DFT results

Q: What does GGA-PBEsol give for rock-salt RbI [Fm-3m] (at 1 GPa)?
A: The hole effective mass mh* harmonically averaged over directions is 0.936 m0, the G_VRH is 5.93 GPa, the Hill-averaged Young's modulus is 15.84 GPa, the C11 is 40.25 GPa and the C12 is 3.85 GPa.
Experimentally, RbI (Fm-3m) at ambient pressure has a shear modulus of 5.03 GPa and a C12 of 3.4 GPa. Experimentally, RbI (NaCl structure, Fm-3m) at ambient pressure has a Young's modulus of 13.04 GPa (polycrystal, 298 K, Voigt-Reuss-Hill average of single-crystal constants, from single-crystal elastic constants). Experimentally, RbI (cubic, Fm-3m) at ambient pressure has a C11 of 25.57 GPa (single crystal, 300 K).

Q: What does r²SCAN give for cubic TlPtMgSc [F-43m, #216]?
A: The mass density is 10.43 g/cm3, the energy above the convex hull of competing phases is 205 meV/atom, the atomization energy per atom is 3.89 eV atom⁻¹ and the electronic DOS g(EF) is 0.17 per eV per atom.

Q: What does r²SCAN+D4 give for CPO2NF2 [I-4]?
A: The atomic volume is 14.2 Å^3/atom.
When CPO2NF2 (I-4) is measured, the volume is 14.95 Å³/atom (135 K, diffraction).

Q: What does r²SCAN+U give for CoFeO(AsO4) [C2/c]?
A: The largest altermagnetic splitting between spin-up and spin-down bands is 0.49 eV, the avg. altermagnetic splitting ΔE_avg is 0.070 eV and the E(lowest non-altermagnetic order) − E(lowest altermagnetic order) is 16.6 meV per magnetic atom.

Task: estimate the r²SCAN, from the optical spectrum result for MgCu2Ge [Fm-3m].
Answer: free-carrier plasma frequency ωp 4.97 eV

Q: What does r²SCAN give for TaON [P213]?
A: The atomic volume is 10.5 Å^3/atom.
Measurements on TaON (P21/c) find a volume of 10.76 Å³/atom (diffraction).

Task: estimate the r²SCAN result for rhombohedral HfYbO3 [R3c, #161].
Answer: mass density 10.15 g/cm3, energy above the convex hull of competing phases 22 meV/atom and atomization energy per atom 6.97 eV atom⁻¹

Task: estimate the r²SCAN result for monoclinic Os3As2P4 [P2/m, #10].
Answer: atomic volume 15.5 Å^3/atom

Q: What does r²SCAN give for hexagonal Bi5Ni3K [P6mm, #183]?
A: The magnetic moment is 0.00 μB/atom.

Task: estimate the r²SCAN result for the (10-10) facet of trigonal ThSi2N2 [P-3m1, #164].
Answer: surface energy per unit area 1.29 J/m²

Q: What does r²SCAN give for YTh2Pd2 [R-3]?
A: The formation energy is -0.61 eV atom⁻¹.

Task: estimate the GGA-PBEsol result for tetragonal CuRuTa2 [I4/mmm, #139].
Answer: B0 234 GPa